Simulation summary

SrGe(BO3)2 [R-3] by HSE06 → computed lowest direct bandgap 6.84 eV, computed fundamental gap including spin–orbit effects 6.50 eV
BiAsO3 [P2_1/c] by r2SCAN → energy above the hull (EAH) 52 meV atom⁻¹, energy of cohesion 4.03 eV atom⁻¹, density 6.84 g/cc, ΔE_f with SOC -1.198 eV atom⁻¹
LaZnGa2 [Pnma] by r2SCAN → ħω_p 2.86 eV, root-mean-square Fermi velocity 4.34 ×10⁵ m/s, electrical resistivity times electron MFP 28.0 ×10⁻¹⁶ Ω m², lowest Drude plasma frequency 2.34 eV, maximum plasma frequency 3.11 eV, ρλ product along the best axis 24.1 ×10⁻¹⁶ Ω m²
Ca3SeC3 [P-6m2], [0001] axis strained uniaxially by -2.25% by B3LYP → min. optical phonon freq. at Γ (imag. as negative) 82.47 cm-1
WIr7 [Fm-3m] by GFN1-xTB (tight binding) → min. optical phonon freq. at Γ (imag. as negative) 62.20 cm-1
intermetallic UPuFeIr [F-43m] by r2SCAN → magnetization 0.56 T, spin polarization at the Fermi level 51 %
Ag2Cu(NO3)4 [P-1] by r2SCAN → CBM effective mass 42.00 m0
GdY2PtAu2In3 [Amm2] by r2SCAN → resistivity × MFP, worst axis 39.6 ×10⁻¹⁶ Ω m²
intermetallic Rh2Pd3 [I4/mmm], fixed Rh2Ni3 cell by PBEsol+DMFT → computed bandgap 0.00 eV
scandium ruthenium gallium boride Sc3Ru3Ga2B [P-62m] by r2SCAN → EFG V_zz (Sc) -1.31 ×10²¹ V/m², electric field gradient asymmetry η at the scandium nucleus 0.27, unsigned quadrupole coupling constant (QCC) of Sc 6.94 MHz, highest nuclear quadrupole resonance frequency of scandium 1.48 MHz, EFG V_zz (Ru) -6.05 ×10²¹ V/m², electric field gradient asymmetry η at the ruthenium nucleus 0.46
La3Y3P2As4 [C2] by v2-sregTM → average DOS within approximately ±0.4 eV of the Fermi level 0.118 states/eV per atom
intermetallic La15Y4Sc [P4/mmm] by r2SCAN → shear modulus G 19.5 GPa, Young's modulus 46.6 GPa, Poisson's ratio σ 0.20, density 5.61 g/cc, bulk modulus of elasticity 25.7 GPa, A^U 0.68
intermetallic Ti2NiIn [P4/mmm] by r2SCAN (remark: metallic, and in good metals electrons carry most of the heat) → Pugh's ratio B/G 2.20, longitudinal speed of sound 5.32 km s⁻¹, shear-wave speed c_s 2.83 km s⁻¹, average sound speed v_avg 3.16 km s⁻¹, Debye characteristic temperature 372 K, minimum lattice thermal conductivity 0.95 W/(m K)
delafossite copper gallium oxide by r2SCAN → atomic volume 10.9 Å³ per atom [experiment: volume = 11.32 Å³/atom (diffraction)]
TaRu2Pt [P4/mmm] by r2SCAN → bulk modulus K 303 GPa
C38-type manganese aluminum germanide, under 10 GPa by r2SCAN → average DOS within approximately ±0.2 eV of the Fermi level 0.290 states/eV per atom, spin polarization near the Fermi level 35.64 %, largest atomic spin magnetic moment 2.366 μ_B [experiment: MnAlGe (Cu2Sb type, P4/nmm) at ambient pressure: ordered moment = 1.7 μB (for Mn, M(I) site)]
IrAsTe [P213] by r2SCAN → highest infrared-active longitudinal optical mode frequency 256 cm-1
intermetallic Mn2Pt4Cu3 [C2/m] by r2SCAN → C46 4.3 GPa
strontium magnesium silicide SrMgSi [Pnma], P on the Si site, at the chemical potential limit most favorable to the defect by r2SCAN with HSE06 band edges → formation energy in the +1 charge state with the Fermi level at the valence band maximum 0.14 eV, formation energy in the 0 charge state with the Fermi level at the valence band maximum 0.48 eV
1T-HfS2 [P-3m1], Mo on Hf's site by r2SCAN+rVV10 with HSE06 band edges (remark: further charges may be stable) → number of unpaired electrons (q = +2) 0.00, number of unpaired electrons (q = +1) 1, number of unpaired electrons (q = 0) 2, number of unpaired electrons (q = -1) 1
a-Zr0.6Al0.4O1.1N0.47/4H-SiC by r2SCAN with hybrid band edges (remark: a learned potential made the glass) → valence band offset (barrier for holes from the semiconductor into the insulator) 1.158 eV
intermetallic Au3SnBi2 [I4/mmm] by HSE06 → computed bandgap 0.00 eV
yttrium chromate(V) [I4_1/a] by r2SCAN + SOC → Cr orbital magnetic moment (spin quantization axis along c) -0.003 μ_B, orbital moment μ_L of Cr for spins parallel to the a axis -0.019 μ_B
titanium ruthenium rhodium antimonide TiRuRhSb [I-4m2] by r2SCAN → spectral reflectance R(λ) at 450 nm 60 %, spectral reflectance R(λ) at 550 nm 54 %, spectral reflectance R(λ) at 633 nm 53 %, spectral reflectance R(λ) at 650 nm 53 %